Within HSE06+D3, Ag$_{2}$BeSnTe$_{4}$ in I$\bar{4}$, no. 82 is found to have a volume of 28.6 Å3/atom. ZrNiRuIn in F$\bar{4}$3m, no. 216 was studied in DFT-r2SCAN, where its number of electrons in occupied 5s states per In atom equals 1.1, its centre of gravity of the occupied In 5s states with respect to the Fermi energy equals -6.84 eV, its number of electrons in occupied 5p states per In atom equals 2.4 and its centre of gravity of the occupied In 5p states with respect to the Fermi energy equals -3.39 eV. Within DFT-r2SCAN, BaAuGe in P6$_{3}$/mmc, no. 194 is found to have a μ_Ge of 0.04 Bohr magnetons. LiReO$_{4}$ in P6$_{3}$mc, no. 186 was studied in r2SCANh, where its formation energy per atom equals -1.94 eV atom⁻¹. As measured, LiReO4 (phase not stated) has a formation enthalpy of -253.4 kcal/mol (298 K). ThNp$_{2}$F$_{11}$ in Ibam, no. 72 was studied in r2SCAN+U, where its calculated band gap in the presence of spin-orbit coupling equals 0.00 eV. Within r2SCAN shifted to the HSE06 gap, Sr$_{2}$CuO$_{2}$Cl$_{2}$ in I4/mmm, no. 139 is found to have a long-wavelength refractive index of 1.97, an optical permittivity ε$_{opt}$ of 3.87, a refractive index at 589 nm of 2.06, a long-wavelength refractive-index anisotropy of 0.254, a 589 nm birefringence of 0.356 and a constringence of 12. Experiment gives it an electronic permittivity of 3.8 (quoted experimental value). RbTlSnS$_{3}$ in Cmcm, no. 63 was studied in r2SCAN+rVV10, where its formation energy per atom equals -0.80 eV atom⁻¹. BaCdO$_{2}$ in R$\bar{3}$m, no. 166 was studied in DFT-PBEsol, where its minimum optical phonon frequency ω$_{min}$ at the Γ point (imaginary modes negative) equals 72.84 1/cm, its ε$_{∞}$ (isotropic average) equals 5.306, its n$_{∞}$ (orientational average) equals 2.303 and its extraordinary minus ordinary refractive index equals -0.099. Within r2SCAN+U, rhodochrosite (manganese(II) carbonate) in R-3c, #167 is found to have a formation energy per atom of -1.85 eV atom⁻¹. Measurements on MnCO3 (R-3c) find a formation enthalpy of -213.9 kcal/mol (crystalline). Within r2SCAN+U, BaLaCoNbO6 in P1 is found to have a hole mass along an axis tilted 14° from [10$\bar{1}$] of 3.2 m0, a hole mass along an axis tilted 9° from [101] of 4.1 m0 and an effective mass of holes at 15° to the ac-plane normal of 12 m0. Ag$_{2}$Au$_{3}$Zn$_{8}$ in C2/m, no. 12 was studied in DFT-r2SCAN, where its average Bader charge of Ag equals -0.30 e, its average Bader charge of Au equals -0.73 e and its average Bader charge of Zn equals 0.35 e. Within r2SCAN+rVV10, Ba$_{2}$InSe$_{4}$ in P2$_{1}$/m, no. 11 is found to have a G-modulus of 18.3 GPa, an elastic modulus (E) of 47.0 GPa, a lateral contraction ratio ν of 0.28, a theoretical density of 5.38 g/cm³, a bulk modulus (K) of 35.3 GPa and an A$_{U}$ of 0.63.